DFT results

- α-Ga2O3 (space group R-3c), at 12 GPa: HSE06@PBE theoretical min. direct gap 5.202 eV; vs expt.: Ga2O3 (α (corundum), R-3c) at ambient pressure: smallest direct gap 5.3 eV
- monoclinic C<sub>2</sub>Ni<sub>4</sub>U (space group P2<sub>1</sub>/c): r2SCAN theoretical band gap 0.00 eV
- tetragonal CoF<sub>4</sub>Mn (space group I4<sub>1</sub>md): r2SCAN+U+rVV10 crystal density 4.27 g/cm³, decomposition energy ΔE<sub>d</sub> (compound minus competing phases) 6 meV atom⁻¹
- NiWO4 (space group P2/c), -1.2% uniaxial strain along [001]: PBEsol electron effective mass m* 0.89 m_e
- tetragonal NbPd<sub>2</sub>Ta<sub>2</sub> (space group I4/mmm): r2SCAN crystal density 13.27 g/cm³, cohesive energy per atom 6.41 eV/atom, D(E<sub>F</sub>) 0.72 per eV per atom
- tetragonal Al<sub>2</sub>As<sub>3</sub>B (space group I-4m2): PBEsol atomic volume 19.7 Å³/atom
- orthorhombic SnBr<sub>2</sub> (tin dibromide) (space group Pmn2<sub>1</sub>): HSE06 theoretical band gap 2.96 eV; vs expt.: SnBr2 (Pnma): band gap 3.4 eV (powder, 300 K, diffuse reflectance)
- hexagonal ClF<sub>6</sub>GeK<sub>3</sub> (space group P6<sub>3</sub>mc): r2SCAN bulk modulus 24 GPa
- CsRbZrF6 (space group P63mc): r2SCAN atomic volume 19.3 Å³/atom
- trigonal CF<sub>2</sub>Y<sub>2</sub> (space group P-3m1): r2SCAN+rVV10 indirect exciton binding energy including ionic screening 0.0289 eV, binding energy of the lowest excitonic state corrected for screening by lattice polarisation 0.0289 eV, phonon-screened radius of the lowest exciton 9.8 angstrom, relative lowering of the ground-state exciton binding energy by lattice polarization 84 %, phonon energy ħω below which 90% of the lattice screening arises 73 meV
- Pd (palladium): r2SCAN length of lattice vector a 3.914 angstrom, crystal density 11.79 g/cm³, mean nearest-neighbour distance 2.768 angstrom, mean separation ⟨d⟩ between palladium and its 12 closest neighbors 2.768 angstrom; vs expt.: a = 3.89 Å (fcc, 298 K), density 12.02 g/cm³ (at STP)
- WS<sub>2</sub> (tungsten(IV) sulfide), atomically thin sheet: PET-OMat-S+D3(BJ) (machine-learned potential) ΔH<sub>f</sub> -0.86 eV/atom